Q: What does DFT (PBEsol) give for wurtzite aluminum arsenide [P6₃mc] (at 4 GPa) (remark: without LO-TO splitting)?
A: The top zone-centre optical mode is 379 cm^-1.
Experiment gives AlAs (zinc blende, F-43m) at ambient pressure a highest zone-centre phonon of 363 cm⁻¹ (Raman).

Task: estimate the r2SCAN+rVV10 result for rhombohedral I3 Ir1 Te6 [R3̄c].
Answer: Pugh ratio (K/G) 2.10, longitudinal sound velocity 2.26 km/s, shear-wave speed c_s 1.22 km/s, Debye velocity 1.36 km/s, θ_Debye 125 K and minimum lattice contribution to the thermal conductivity 0.25 W/m-K

Q: What does DFT (r2SCAN) give for tetragonal Ti-Ta-W compound TiTa₂W [P4/mmm]?
A: The stiffness coefficient c11 is 301 GPa, the stiffness coefficient c12 is 142 GPa, the stiffness coefficient c13 is 152 GPa, the stiffness coefficient c33 is 286 GPa, the stiffness coefficient c44 is 70.1 GPa and the stiffness coefficient c66 is 71.2 GPa.

Q: What does DFT (r2SCAN) give for the (111) surface of orthorhombic magnesium niobium boride MgNbB₄ [Pmma]?
A: The E_surf is 2.7 J m⁻².

Q: What does DFT (r2SCAN) give for CuCo5Se8 [F-43m]?
A: The shear modulus is 43.3 GPa, the Young's modulus is 113 GPa, the Poisson's coefficient ν is 0.30, the mass per unit volume is 6.65 g/cm^3, the bulk modulus is 96.4 GPa and the universal anisotropy is 0.00.

Q: What does LAK give for Ca3Zn3BiSb2H3 [R3] (remark: doubtful: it includes the strain energy of another functional's geometry)?
A: The energy of mixing ΔE_mix (reference states: CaZnSbH and CaZnBiH, both in space group P3m1) is 0.944 meV/atom.

Q: What does r2SCAN+rVV10 give for orthorhombic ordered Cs₀.₇₅Rb₀.₂₅Cl [Cmmm]?
A: The vibrational free energy at 50 K is 14 meV/atom, the vibrational free energy at 100 K is 4 meV/atom, the vibrational free energy at 200 K is -31 meV/atom, the vibrational free energy at 298 K is -78 meV/atom, the vibrational free energy at 600 K is -265 meV/atom and the vibrational free energy at 1000 K is -575 meV/atom.

Task: estimate the r2SCAN+rVV10 with HSE06 band edges result for Ge₂ON₂(110) grown on As₂Te₃(001).
Answer: valence-band offset (film minus the substrate) -1.98 eV and conduction-band offset (film minus the substrate) 1.81 eV

Q: What does r2SCAN+U give for tetragonal strontium lanthanum manganese oxide SrLa₂Mn₂O₇ [I4mm]?
A: The formation enthalpy is -3.0 eV per atom.

Q: What does r2SCAN with spin–orbit coupling give for holes in HgBeS2 [Pna21]?
A: The max. power factor/τ (T = 300 K) is 9.1 ×10¹⁰ W/(m K² s), the max. power factor/τ (T = 600 K) is 27 ×10¹⁰ W/(m K² s) and the max. power factor/τ (T = 900 K) is 40 ×10¹⁰ W/(m K² s).

Q: What does DFT (r2SCAN) give for Dy2Tc2O7 [Fd-3m]?
A: The total magnetic moment μ_tot excluding 4f electrons is 0.00 μB per formula unit.

Task: estimate the DFT (r2SCAN) result for tetragonal Y-Rh-Pd-Ga compound Y₂RhPd₃Ga₄ [P4̄m2].
Answer: L* (CIELAB colour) 79, CIE a* 5, CIELAB b* (+ yellow, − blue) 6 and chroma C* 8